{"compound": "ordered Bi2Te2.5Se0.5", "space_group": "C2/m, #12", "method": "HSE06+SOC", "S_undoped(300 K) [uV/K]": -22, "S_undoped(600 K) [uV/K]": -31, "S_undoped(900 K) [uV/K]": -44}
{"compound": "AmSi2O2N2", "space_group": "P1", "method": "r2SCAN", "effective mass of holes at 8° to the ab-plane normal [m0]": 23}
{"compound": "copper gallium germanide (Cu2GaGe)", "space_group": "Cmcm, #63", "method": "r2SCAN", "magnetic moment [Bohr magnetons per atom]": 0.00}
{"compound": "Sr2OI2", "space_group": "Ibam, #72", "method": "r²SCAN+D4", "lowest q = 0 optical phonon frequency ν_opt (minus sign if imaginary) [1/cm]": 46.43, "orientationally averaged electronic relative permittivity εr,∞": 3.686, "directionally averaged long-wavelength refractive index": 1.920}
{"compound": "L12 Pd3Pb", "method": "r²SCAN0", "ΔEf [eV per atom]": -0.49, "experimental value": "formation enthalpy -118.4 kJ/mol (high-temperature direct synthesis calorimetry)"}
{"compound": "RbCO3", "space_group": "R-3c, #167", "system": "at the lattice parameters of CsCO3", "method": "PBEsol", "remark": "doubtful: the average over energy may be far from the value at the Fermi level itself, and can even change the other way", "density of states within about 0.2 eV of the Fermi energy [states/eV per atom]": 1.113}
{"compound": "calcium gallium nitride (Ca6GaN5)", "space_group": "P63/mcm, #193", "system": "native Ga interstitial", "method": "r²SCAN with HSE06 band edges", "remark": "further charges may be stable", "(+3/+1) transition level above the valence band [eV]": 0.74, "(+3/+1) transition level below the conduction band [eV]": 0.89}
{"compound": "manganoblödite (Na2Mn(SO4)2·4H2O)", "method": "r²SCAN+U", "μ0M [T]": 0.23}
{"compound": "amorphous SiC1.632 (density 2.567 g/cm³)", "method": "r²SCAN+rVV10", "remark": "a learned potential made the glass", "scalar pressure P [GPa]": -5.1}
{"compound": "Sc3Au2Al4 intermetallic", "space_group": "C2/m, #12", "method": "r2SCAN", "mean atomic volume [Å^3/atom]": 18.4}
{"compound": "In3GaAsPSb2", "space_group": "Cm", "method": "PBEsol", "lowest q = 0 optical phonon frequency ν_opt (minus sign if imaginary) [1/cm]": 34.44}
{"compound": "La3Sb2S", "space_group": "P-3m1, #164", "system": "neutral native Sb interstitial, cell size N_atoms = 24", "method": "SCAN", "remark": "doubtful: the average over energy may be far from the value at the Fermi level itself, and can even change the other way", "density of states within about 0.4 eV of the Fermi energy [states/eV per atom]": 0.272}
{"compound": "ordered LaSe0.8S0.2", "space_group": "I4/mmm, #139", "method": "r²SCAN+rVV10", "ΔEf [eV per atom]": -2.30}
{"compound": "cubic SrTiO3 (110)/half-Heusler LiZnP (110) interface", "method": "r²SCAN+rVV10", "work per unit area to separate the interface into two free surfaces [J/m²]": 1.29, "minimum atom–atom distance between film and substrate [angstrom]": 1.90, "interface dipole Δ [eV]": -0.527}
{"compound": "Yb2GaPO6", "space_group": "I4/m, #87", "method": "r2SCAN", "mean atomic volume [Å^3/atom]": 10.2}
{"compound": "Ag5Au2Ge", "space_group": "Pbam", "method": "r2SCAN", "electric field gradient Vzz at Ge [×10²¹ V/m²]": -0.86, "quadrupole asymmetry parameter for germanium": 0.11, "Ge quadrupolar coupling constant CQ (absolute value) [MHz]": 4.10, "highest NQR transition frequency for Ge [MHz]": 0.683}
{"compound": "TiNiAl2", "space_group": "P4/mmm", "method": "r2SCAN", "ε2 at 0.5 eV excluding the intraband (Drude) term": 47, "ε2 at 0.75 eV excluding the intraband (Drude) term": 45, "ε2 at 1 eV excluding the intraband (Drude) term": 37, "ε2 at 1.25 eV excluding the intraband (Drude) term": 25, "ε2 at 1.5 eV excluding the intraband (Drude) term": 20, "ε2 at 2 eV excluding the intraband (Drude) term": 18}
{"compound": "SrLi2GeS2Se2", "space_group": "C2", "system": "+2% biaxial strain in the (001) plane, other dimensions held", "method": "RS-DDH", "calculated smallest direct gap [eV]": 3.064}
{"compound": "Sc3Au5 intermetallic", "space_group": "P-62m, #189", "method": "r2SCAN", "3d orbital population per Sc atom (occupied states)": 1.9, "occupied Sc 3d band center relative to the Fermi level [eV]": -2.68, "5d orbital population per Au atom (occupied states)": 9.6, "occupied Au 5d band center relative to the Fermi level [eV]": -5.15}
{"compound": "CaSeF6", "space_group": "R-3", "method": "HSE06", "calculated band gap Eg [eV]": 5.98}
{"compound": "Sc2PdAl3", "space_group": "P63/mmc", "method": "r2SCAN", "ρλ product along the least favorable axis [×10⁻¹⁶ Ω m²]": 26.3, "spin polarisation of the current [%]": 52}
{"compound": "SrNiGe", "space_group": "C2/m", "method": "r2SCAN", "ħω_p (intraband, unscreened) [eV]": 2.96, "lowest unscreened intraband plasma energy over electric-field directions [eV]": 2.16, "first (lowest) plasmon energy [eV]": 12.63, "LSPR quality factor −ε′/ε″ (λ = 633 nm)": 0.16, "absorptance averaged over the solar spectrum in the opaque limit [%]": 51, "T_vis of a 10 nm film [%]": 44}
{"compound": "Ca2Rh4ZnGa3 intermetallic", "space_group": "P-4m2, #115", "system": "(100)-oriented surface, top layer CaRh2Ga2, then CaRh2ZnGa", "method": "r2SCAN", "workfunction [eV]": 4.07}
{"compound": "zinc hexafluorostannate", "space_group": "P-31c, #163", "method": "HSE06", "calculated band gap Eg [eV]": 6.35}
{"compound": "zinkosite (zinc sulfate)", "system": "In atom occupying a Zn lattice site, at the chemical potential limit most favorable to the defect", "method": "r²SCAN with HSE06 band edges", "remark": "further charges may be stable; By its imaginary polar vibration the perfect crystal would distort at 0 K, and these numbers are for the undistorted form", "defect formation energy with EF halfway between the VBM and CBM [eV]": 0.36}
{"compound": "amorphous SiBOH (atomic ratio Si:B:O:H = 22:56:8:14, density 1.694 g/cm³)", "method": "r²SCAN+rVV10", "remark": "a learned potential made the glass", "cv (harmonic, 100 K) [J g⁻¹ K⁻¹]": 0.283, "cv (harmonic, 150 K) [J g⁻¹ K⁻¹]": 0.487, "cv (harmonic, 200 K) [J g⁻¹ K⁻¹]": 0.683, "cv (harmonic, 250 K) [J g⁻¹ K⁻¹]": 0.858, "cv (harmonic, 300 K) [J g⁻¹ K⁻¹]": 1.01, "cv (harmonic, 400 K) [J g⁻¹ K⁻¹]": 1.23}
{"compound": "MgPt2Ag", "space_group": "I4/mmm", "method": "r2SCAN", "mean atomic volume [Å^3/atom]": 15.9}
{"compound": "Cu2ZnGeSe2S2", "space_group": "Pmn21, #31", "system": "N atom occupying a Se lattice site", "method": "r²SCAN with HSE06 band edges", "(0/−1) acceptor level above the valence band [eV]": 0.06, "(0/−1) acceptor level below the conduction band [eV]": 1.40}
{"compound": "Al0.625Ga0.375As0.125Sb0.875/InAs heterostructure grown on InAs(001)", "method": "HSE06+SOC", "CBO (second layer − the first layer) [eV]": -1.344, "VBO (first layer − the second layer) [eV]": 0.298, "calculated energy gap of the first layer [eV]": 1.345, "calculated energy gap of the second layer [eV]": 0.300}
{"compound": "C15H8ClFO2", "space_group": "P-1", "method": "r²SCAN+rVV10", "electric field gradient Vzz at Cl [×10²¹ V/m²]": 35.0, "quadrupole asymmetry parameter for chlorine": 0.13, "Cl quadrupolar coupling constant CQ (absolute value) [MHz]": 69.2, "highest NQR transition frequency for Cl [MHz]": 34.7, "electric field gradient Vzz at F [×10²¹ V/m²]": 27.6, "quadrupole asymmetry parameter for fluorine": 0.18}
{"compound": "Mg14ZrCu intermetallic", "space_group": "P-6m2, #187", "method": "r2SCAN", "ε1 at 633 nm": -22, "imaginary part of the dielectric function at 633 nm": 19}
{"compound": "Ba4Sn3GeO12", "space_group": "P1", "method": "MACE-MPA-0 (machine-learned potential)", "mean atomic volume [Å^3/atom]": 18.9}